Formula & Symmetry & Case & Method & Remark & Result & lab value \\
\hline
Cd2HgZnTe4 & Cm & - & GLLB-SC & - & hole mass (harmonic mean over directions) 0.143 m_e & - \\
ZnRhF5 & C2/c & lithium on the zinc site & r2SCAN with HSE06 band edges & further charges may be stable & emission width at 300 K (electron capture at charge 0) 0.61 eV & - \\
ZrSeS2(102) surface & P2_1/m & half a layer of S termination above Se, half a layer of S and Zr, from the bulk band edges & r2SCAN+rVV10 & - & surface electron affinity 4.68 eV & - \\
paramontroseite VO2 & - & -2% uniaxial strain parallel to [001] & PET-OMat-S (machine-learned potential) & doubtful: it relaxed to a cell whose proportions differ from the given one's by over 8% & volume 11.2 Å³ per atom & unstrained VO2 (Pnma): volume 11.21 Å³/atom (diffraction) \\
alpha-Ce3Al & - & - & PBE+D3 & - & net magnetic moment 0.00 μB per atom & - \\
SrCr(AsO4)2 & C2/m & - & r2SCAN+U & has imaginary modes & most imaginary phonon frequency -57 cm-1; highest phonon frequency 924 cm-1; highest longitudinal phonon frequency at gamma 921 cm-1 & - \\
Na2HgZrO4 & P2/c & - & HSE06 & - & formation energy -1.98 eV per atom & - \\
C13H11N3O2 & P-1 & - & r2SCAN+rVV10 shifted to the HSE06 gap & - & onset of direct absorption at 1 per μm 2.97 eV; calculated onset above band gap 0.16 eV; onset of direct absorption at 10 per μm 3.02 eV; direct absorption at 589 nm 0.00 per μm; efficiency of an ideal solar cell 0.5 μm thick by direct absorption 4.7 % & - \\
K3Nd3US8 & R-3m & - & r2SCAN+rVV10 & 4f levels left out & energy above hull 30 meV/atom; density 3.98 g/cm³; net moment without 4f moments 0.00 μB per formula unit; formation energy with spin-orbit coupling -2.050 eV/atom & - \\
Sr2MgGe2O7 & P-42_1m & - & GW (G0W0@r2SCAN) & - & calculated least direct gap 6.77 eV; quasiparticle weight at valence top 0.78; quasiparticle weight at conduction bottom 0.85; calculated band gap with spin-orbit coupling 6.66 eV; calculated least direct gap with spin-orbit coupling 6.76 eV & - \\
scheelite-type LuVO4 & I4_1/a & - & r2SCAN & - & formation energy -3.23 eV per atom & - \\
Y7Pt3 & P6_3mc & - & r2SCAN & - & net spin moment (with spin-orbit coupling) 2.18 μB per formula unit & - \\